Crystal & Symmetry & System & Functional & Result & experiment \\
\hline
MgRuIn$_{2}$ & Cmcm, no. 63 & Fe atom occupying a Ru lattice site (FeRu), site fraction 1/6 & hybrid DFT (HSE06) & N(E) within ~0.4 eV of E$_{F}$ 0.323 states/eV per atom; DOS spin polarization near E$_{F}$ 7.69 %; total magnetic moment per cell 2.844 μB; largest atomic spin magnetic moment 3.267 μB & - \\
Y2SbTe & R-3m & neutral O interstitial, 28-atom cell & DFT (r2SCAN) & N(E) within ~0.4 eV of E$_{F}$ 0.326 states/eV per atom & - \\
MnFePtNi & Imm2 & - & PBEsol+SOC & N(E) within ~0.4 eV of E$_{F}$ 1.301 states/eV per atom; largest atomic spin magnetic moment 2.711 μB; maximum on-site orbital magnetic moment (absolute value) 0.075 μB & - \\
Sc$_{2}$WBiO$_{8}$ & Cmmm, no. 65 & - & mBEEF & N(E) within ~0.4 eV of E$_{F}$ 0.112 states/eV per atom & - \\
NbW$_{2}$S$_{5}$Te & - & neutral W monovacancy (VW) (next to 4 S and 2 Te) in a sheet, supercell size: 27 atoms & hybrid DFT (HSE06) & N(E) within ~0.4 eV of E$_{F}$ 0.271 states/eV per atom & - \\
NiFe & P2/m, no. 10 & - & HSEsol & N(E) within ~0.4 eV of E$_{F}$ 0.423 states/eV per atom; DOS spin polarization near E$_{F}$ -46.91 %; largest atomic spin magnetic moment 3.151 μB & NiFe (alloy, Fm-3m): ordered moment = 2.6 μB (for Fe, neutron diffuse scattering) \\
Nb2Mo4Co3Ru3 & Pmm2 & 1 + 1 superlattice & DFT (r2SCAN) & N(E) within ~0.4 eV of E$_{F}$ 1.022 states/eV per atom & - \\
hexagonal MnFeP & P-62m & neutral P-on-Fe antisite, 27-atom cell & hybrid DFT (HSE06) & N(E) within ~0.4 eV of E$_{F}$ 0.295 states/eV per atom; DOS spin polarization near E$_{F}$ 12.98 %; total magnetic moment per cell 43.03 μB; largest atomic spin magnetic moment 3.700 μB & - \\
Hf$_{2}$ZrZn$_{3}$Al$_{6}$ & C2/m, no. 12 & - & hybrid DFT (HSE06) & N(E) within ~0.4 eV of E$_{F}$ 0.222 states/eV per atom; G$_{H}$ 84.77 GPa; isotropic Young's modulus in the Voigt–Reuss–Hill (VRH) scheme 202.6 GPa; maximum phonon frequency at Γ (simulation cell) 345.4 cm^-1; ΔH$_{mix}$ relative to HfZnAl$_{2}$ (P4/mmm) and ZrZnAl$_{2}$ (P4/mmm) -0.081 meV per atom; Poisson's ratio (Voigt–Reuss–Hill average) 0.195 & - \\
TiW$_{3}$N$_{4}$ & Imm2, no. 44 & neutral W monovacancy (VW) (site 1 of 2), supercell size: 32 atoms & r²SCAN+SOC & N(E) within ~0.4 eV of E$_{F}$ 0.223 states/eV per atom & - \\
HfTiZr$_{2}$Se$_{2}$Te$_{6}$ & P1, no. 1 & - & DFT (LDA) & N(E) within ~0.4 eV of E$_{F}$ 0.366 states/eV per atom & - \\
ScCo2AlGa & Cmmm & 1 + 1 superlattice & DFT (PBEsol) & N(E) within ~0.4 eV of E$_{F}$ 0.789 states/eV per atom & - \\
Hf$_{3}$Co$_{2}$V$_{2}$Si$_{5}$ & Pmm2, no. 25 & - & DFT (r2SCAN) & N(E) within ~0.4 eV of E$_{F}$ 0.413 states/eV per atom; DOS spin polarization near E$_{F}$ -10.08 %; largest atomic spin magnetic moment 1.835 μB & - \\
Ir4Pt6Ni2CuAu3 & P1 & on the lattice of Co4Pt6Ni2CuAu3 & DFT (r2SCAN) & N(E) within ~0.4 eV of E$_{F}$ 1.014 states/eV per atom & - \\
LaAuZn & Pnma, no. 62 & using the CaAuZn cell parameters & AM05 & N(E) within ~0.4 eV of E$_{F}$ 0.666 states/eV per atom & - \\
LaPt$_{2}$Zn$_{3}$ & P6/mmm, no. 191 & - & DFT (PBEsol) & N(E) within ~0.4 eV of E$_{F}$ 0.487 states/eV per atom & - \\
niobium dioxide & Cm, no. 8 & - & DFT (r2SCAN) & N(E) within ~0.4 eV of E$_{F}$ 0.438 states/eV per atom & - \\
AgAuGa$_{2}$Se$_{8}$ & P$\bar{1}$, no. 2 & - & DFT (LDA) & N(E) within ~0.4 eV of E$_{F}$ 0.379 states/eV per atom & - \\
Fe$_{2}$Pt$_{3}$Al & Cmmm, no. 65 & FM ordering & DFT (r2SCAN) & N(E) within ~0.4 eV of E$_{F}$ 0.518 states/eV per atom; DOS spin polarization near E$_{F}$ -53.54 %; largest atomic spin magnetic moment 3.233 μB & - \\
TaPt$_{12}$Al$_{3}$ & P4/mmm, no. 123 & neutral Ta-on-Al antisite defect (TaAl) (site 1 of 2), supercell size: 32 atoms & DFT (PBEsol) & N(E) within ~0.4 eV of E$_{F}$ 0.366 states/eV per atom & - \\
C14 TaCo2 & P63/mmc & -1% biaxial strain in the (0001) plane & mBEEF & N(E) within ~0.4 eV of E$_{F}$ 1.264 states/eV per atom & - \\
FeAg$_{3}$C$_{6}$N$_{6}$ & P$\bar{3}$1m, no. 162 & - & WC & N(E) within ~0.4 eV of E$_{F}$ 0.376 states/eV per atom; DOS spin polarization near E$_{F}$ -54.81 %; largest atomic spin magnetic moment 0.690 μB & - \\
CrIr$_{3}$ & P6$_{3}$/mmc, no. 194 & - & DFT (PBEsol) & N(E) within ~0.4 eV of E$_{F}$ 0.817 states/eV per atom; DOS spin polarization near E$_{F}$ 15.39 %; G$_{H}$ 205.1 GPa; isotropic Young's modulus in the Voigt–Reuss–Hill (VRH) scheme 515.6 GPa; stiffness matrix element C11 652.3 GPa; stiffness matrix element C12 204.3 GPa & - \\
Cr$_{3}$Ta$_{2}$NbC$_{6}$ & P3m1, no. 156 & - & DFT (PBEsol) & N(E) within ~0.4 eV of E$_{F}$ 0.588 states/eV per atom; DOS spin polarization near E$_{F}$ 32.44 %; largest atomic spin magnetic moment 1.493 μB & - \\